{"formula": "lithium oxide", "sg": "Pnma", "case": "under 16 GPa pressure", "xc": "CHGNet 0.3.0 (machine-learned potential)", "volume [Å³/atom]": 6.7, "experiment": "Li2O (Fm-3m) at ambient pressure: volume = 8.22 Å³/atom (diffraction)"}
{"formula": "CsCuZnF6", "sg": "P312", "xc": "r2SCAN meta-GGA", "volume [Å³/atom]": 17.4}
{"formula": "Na3Sc2PuTe6", "sg": "C2/m", "xc": "r2SCAN+rVV10", "volume [Å³/atom]": 29.8}
{"formula": "TiPt3Sb5", "sg": "P1", "xc": "r2SCAN+rVV10", "volume [Å³/atom]": 22.2}
{"formula": "Sc3InS6", "sg": "R3", "xc": "HSE06 hybrid DFT", "volume [Å³/atom]": 21.4}
{"formula": "Ra2Cu3O4Br2", "sg": "I4/mmm", "xc": "r2SCAN meta-GGA", "volume [Å³/atom]": 22.1}
{"formula": "YLuAu6", "sg": "Pmm2", "xc": "r2SCAN+SOC", "volume [Å³/atom]": 19.2}
{"formula": "LaRuRh2B", "sg": "P4/mmm", "xc": "r2SCAN meta-GGA", "volume [Å³/atom]": 15.4}
{"formula": "Sb4S5", "sg": "P21", "xc": "r2SCAN+D3(BJ)-ATM", "volume [Å³/atom]": 29.7}
{"formula": "CaYPt2", "sg": "P4/mmm", "case": "under uniaxial strain of -1.5% in the [001] direction", "xc": "HSE06 hybrid DFT", "volume [Å³/atom]": 21.3}
{"formula": "MgHfH4", "sg": "R-3m", "xc": "r2SCAN meta-GGA", "volume [Å³/atom]": 8.6}
{"formula": "Sn3S5", "sg": "P21/m", "xc": "r2SCAN+rVV10", "volume [Å³/atom]": 24.1}
{"formula": "Zr3Be5Si", "sg": "P-6m2", "xc": "r2SCAN meta-GGA", "volume [Å³/atom]": 13.9}
{"formula": "NbSn2PtTe7Se", "sg": "Pm", "case": "-2.25% uniaxial strain along [001]", "xc": "DFT (PBEsol)", "volume [Å³/atom]": 27.8}
{"formula": "SrMg2As2", "sg": "I4/mmm", "xc": "r2SCAN meta-GGA", "volume [Å³/atom]": 24.4}
{"formula": "1T-platinum diselenide", "xc": "r2SCAN+rVV10", "volume [Å³/atom]": 21.2, "experiment": "volume = 20.18 Å³/atom (diffraction)"}
{"formula": "carbon ditelluride", "sg": "Pnma", "xc": "r2SCAN+D3(BJ)", "volume [Å³/atom]": 34.9}
{"formula": "CaAg2GeS4", "sg": "I-42m", "case": "-0.5% uniaxial strain along [001]", "xc": "DFT (PBEsol)", "volume [Å³/atom]": 20.7}
{"formula": "skutterudite iridium triarsenide", "xc": "DFT (PBE)", "volume [Å³/atom]": 19.8, "experiment": "volume = 18.97 Å³/atom (diffraction)"}
{"formula": "Hf3SnSe8", "sg": "P-3m1", "xc": "rVV10", "volume [Å³/atom]": 26.3}
{"formula": "Cs2TiI4", "sg": "Fmmm", "xc": "r2SCAN+U+rVV10", "volume [Å³/atom]": 45.3}
{"formula": "CuCoF3", "sg": "C2/m", "xc": "r2SCAN+U", "volume [Å³/atom]": 11.5}
{"formula": "NaLa2Sb3O11", "sg": "Pn-3", "xc": "r2SCAN meta-GGA", "volume [Å³/atom]": 12.9}
{"formula": "ordered Ge0.25Si0.75O2", "sg": "P2/m", "xc": "r2SCAN meta-GGA", "volume [Å³/atom]": 8.2}